We ran r²SCAN shifted to the HSE06 gap on Cr3CsS3 (P6_3/m, no. 176) and found that its theoretical absorption edge offset above E_g is 0.01 eV, its optical absorption edge at 10 μm⁻¹ (direct transitions only) is 2.16 eV and its photovoltaic efficiency limit of a 0.5 μm film from direct optical transitions is 25.2 %.
We ran r²SCAN on Ti5O2 (301) (C2/c, no. 15) (Ti5O2-terminated, with Ti5O2 beneath) and found that its directionally averaged tensile surface stress is 1.4 N/m.
We ran r²SCAN+rVV10 on PtCo2La6 (P-31m, no. 162) and found that its 400–700 nm absorption cross section per volume of a sphere in water in the small-particle limit is 19 μm²/μm³ and its 700–1350 nm absorption cross section per volume of a sphere in water in the small-particle limit is 5.4 μm²/μm³.
We ran r²SCAN+rVV10 on AcSCl (011) (Pnma, no. 62) and found that its surface energy σ is 0.7 J/m2.
When Ac2La6O10NF (Pm, no. 6) is calculated with r²SCAN, the compression modulus is 104 GPa.
We ran r²SCAN on andalusite (Al2SiO5) and found that its volume is 11 Å³ per atom. Experiment gives it a volume of 10.70 Å³/atom (298 K, diffraction).
We ran SCAN on hexagonal diamond Si (P6_3/mmc, no. 194) (-2% biaxial strain in the (11-20) plane) and found that its volume is 19 Å³ per atom. Experimentally, unstrained Si (Fd-3m) has a volume of 20.02 Å³/atom (diffraction).
When Bi2Ca2O5 (P2_1/c, no. 14) is calculated with r²SCAN, the C44 is 39.6 GPa, the C55 is 27.7 GPa, the C66 is 30.0 GPa, the C15 is -29.9 GPa, the C25 is -10.1 GPa and the C35 is -19.5 GPa.
We ran r²SCAN+U on the (110) surface of CoSO4 (Pnma) (ending in O over O) and found that its Co magnetic moment (topmost sites, within atomic spheres) is 2.55 μ_B.
When Zr7Se2S12 (P-3, no. 147) is calculated with r²SCAN+rVV10, the magnetic moment per atom is 0.0 μB per atom.
When C16H10AgClN2O4 (Pc, no. 7) is calculated with r²SCAN+rVV10, the C44 is 9.5 GPa, the C55 is 6.9 GPa, the C66 is 4.7 GPa, the C15 is 1.5 GPa, the C25 is -0.9 GPa and the C35 is -1.4 GPa.
When AgPt5Sc4 (P4/mmm, no. 123) is calculated with r²SCAN, the hyperbolic window width is 0.00 eV and the ⟨ε_2^inter⟩ (800–2500 nm) is 24.